crystal, symmetry, case, functional, remark, result, observed
I3Li2Tl, "P-4m2, #115", -, LDA, -, lowest Γ-point phonon frequency excluding acoustic modes (imaginary reported as negative) 19.51 1/cm, -
ordered Sc0.5In0.5N, "I41/amd, #141", -, DD-r2SCANH, -, computed E_gap 2.50 eV, -
Hf4CuSi4/O-terminated diamond (111) interface, -, -, r2SCAN with HSE06 band edges, this method failed its lab check, ΦBn 2.73 eV; ΦBp 2.57 eV, -
In3Te, "P4/mmm, #123", -, r2SCAN+rVV10, -, hyperbolic window width 0.15 eV; average interband dielectric loss factor ε″ over the 800–2500 nm band 50, -
β-cristobalite O2Si, "I-42d, #122", sheared by +4.5% between the [110] and [001] axes, non-SCC DFTB (tight binding), without LO-TO splitting, highest optical phonon frequency at Γ 1175 1/cm, unstrained O2Si (P42/mnm): highest zone-centre phonon = 966.2 cm⁻¹ (Raman)
AlCo2Y2, "C2/c, #15", -, r2SCAN, -, PDOS(EF) of yttrium 4d orbitals per eV per atom of Y 0.62; PDOS(EF) of cobalt 3d orbitals per eV per atom of Co 0.70; PDOS(EF) of aluminum 3p orbitals per eV per atom of Al 0.44, -
KO6Ru2Sc, "P4/mmm, #123", P = 6 GPa, MACE-MPA-0 (machine-learned potential), -, cell volume per atom 11.7 Å³ per atom, -
B6Nb2Ta2Ti, "Cmmm, #65", -, r2SCAN, -, elastic stiffness C11 595 GPa; elastic stiffness C12 114 GPa; elastic stiffness C13 156 GPa; elastic stiffness C22 589 GPa; elastic stiffness C23 151 GPa; elastic stiffness C33 507 GPa, -
SnS2/Mo0.25W0.75Te2 vdW heterojunction, -, -, HSE06 with r2SCAN's spin-orbit shift, "unreliable, as it has next to no gap", computed band gap Eg of Mo0.25W0.75Te2 1.223 eV; computed band gap Eg of SnS2 2.457 eV, -
MnPtTeO6, P-31c, at 600 K, r2SCAN+U, -, frequency below which phonons contribute 50% of κL in 100 nm grains 88 1/cm; frequency below which phonons contribute 90% of κL in 100 nm grains 217 1/cm, -
Ge2Mn2U, "I4/mmm, #139", -, r2SCAN, -, real part of the dielectric constant at a wavelength of 633 nm 7.0; imaginary relative permittivity (2nk) at 633 nm 19, -
Cs2F6LaRb, "P21/c, #14", -, r2SCAN, -, cell volume per atom 24.0 Å³ per atom, -
O4PdSe, "C2/c, #15", -, r2SCAN, -, computed volume deformation potential of the minimum direct band gap -0.75 eV; bulk modulus 13.6 GPa, -
gamma-Ba4O9Ta2, "P63/m, #176", Mg in an interstitial position (Mg_i), r2SCAN, -, binding energy for single-Mg insertion -1.94 eV; voltage for inserting one magnesium atom -0.97 V; volume change on inserting one Mg atom -53.4 Å3; Δμ_tot of the cell upon incorporation of a single Mg atom 0.00 μ_B, -
HfN3NbTi, "I4mm, #107", P = 4.5 GPa, PBEsol, -, lowest Γ-point phonon frequency excluding acoustic modes (imaginary reported as negative) 134.5 1/cm, -
Hf3Pt4, "I4/mmm, #139", -, rSCAN, -, mean density of states in a window of roughly ±0.2 eV centred on EF 0.560 states/eV per atom, -
GaLaO6W, "P312, #149", -, r2SCAN, -, electron effective mass m* 0.91 m₀, -
Ti5Mo4In, P4/mmm, -, r2SCAN, -, mean atoms-in-molecules (AIM) basin volume for Ti 10.9 Å3; mean atoms-in-molecules (AIM) basin volume for Mo 21.4 Å3; mean atoms-in-molecules (AIM) basin volume for In 24.1 Å3, -
Ba, -, "(0001) slab, approx. thickness 14 Å, Sr instead of the outermost Ba", MS-PBEl, -, electron work function 2.42 eV, -
GeO8S2, "C2/c, #15", conduction electrons, HSE06 + SOC, -, Seebeck coefficient α for a doping density of 1e+18/cm³ at 900 K -671 μV K⁻¹; Seebeck coefficient α for a doping density of 1e+19/cm³ at 900 K -473 μV K⁻¹; Seebeck coefficient α for a doping density of 1e+20/cm³ at 900 K -280 μV K⁻¹; Seebeck coefficient α for a doping density of 1e+21/cm³ at 900 K -119 μV K⁻¹, -
Na4O12P3V2, "Cc, #9", -, HSE06, -, computed smallest valence-to-conduction band separation at the same k-point 0.08 eV, -
ordered In0.5Ga0.5Sb, "Pmm2, #25", -, LDA, -, ΔHf 0.03 eV atom⁻¹, -
La3O3S, "R-3, #148", at 600 kelvin, r2SCAN, -, lattice thermal conductivity along the a axis 4.6 W/(m·K); κ_lat (b axis) 4.6 W/(m·K); phonon thermal conductivity parallel to c 2.9 W/(m·K), -
KMgO4P, "P21/c, #14", -, r2SCAN, -, potassium 3p occupation number per atom 6.0; band center ε_3p − E_VBM of occupied K states -11.11 eV; phosphorus 3p occupation number per atom 1.0; band center ε_3p − E_VBM of occupied P states -4.53 eV; oxygen 2p occupation number per atom 5.2; band center ε_2p − E_VBM of occupied O states -2.26 eV, -
ordered Ga0.5Al0.5Sb, "R3m, #160", "Si dopant on an Al site (Si_Al), Δμ at the growth limit of lowest defect ΔHf", r2SCAN+rVV10 with HSE06 band edges, -, charge-state +1 formation energy (EF at the VB maximum) 0.16 eV; charge-state 0 formation energy (EF at the VB maximum) 1.20 eV; charge-state -1 formation energy (EF at the VB maximum) 2.78 eV, -
CoPt2Sc4Zn, "R-3m, #166", -, r2SCAN, -, computed E_gap 0.00 eV, -
ordered CuInTe0.5S1.5, "C2, #5", conduction electrons, HSE06 + SOC, -, Seebeck coefficient α for a doping density of 1e+18/cm³ at 900 K -388 μV K⁻¹; Seebeck coefficient α for a doping density of 1e+19/cm³ at 900 K -204 μV K⁻¹; Seebeck coefficient α for a doping density of 1e+20/cm³ at 900 K -76 μV K⁻¹, -
S4Sc3Y, "Cmmm, #65", -, r2SCAN, -, VLT (10 nm film) 78 %; hyperbolic window width 0.00 eV; average interband dielectric loss factor ε″ over the 800–2500 nm band 2.7, -
ordered PbMnS1.5Te0.5, "Pm, #6", -, HISS, not the ground state, cell volume per atom 28.9 Å³ per atom, -
ScGe2 (010) on top of Bi2TeO6 (010), -, -, r2SCAN+rVV10 with HSE06 band edges, this method failed a lab check: a barrier's change between two metals on one substrate, ΦBn 0.68 eV; ΦBp 2.28 eV, -
INiTm, "P-3m1, #164", -, r2SCAN+rVV10, 4f moments left out, areal magnetization of an isolated monolayer 1.8 μB per nm², -
C9H10CoO9, "P-1, #2", -, r2SCAN+U+rVV10, -, in-plane hole effective mass 16 m₀; mdh* 8.8 m₀; NV (300 K) 6.6e+20 cm⁻³; splitting between the top valence band and the next same-spin band 0.28 eV; separation of the valence-band edges of the two spin channels 0.29 eV, -